Simulation summary

B3LYP run on layered LiCoO2 finished: volume = 8 Å³ per atom; vs measured: volume 8.04 Å³/atom (298 K, diffraction)
HSE06+D3(BJ) run on TiSn3SSe7 (P3m1), at 3 GPa finished: volume = 22 Å³ per atom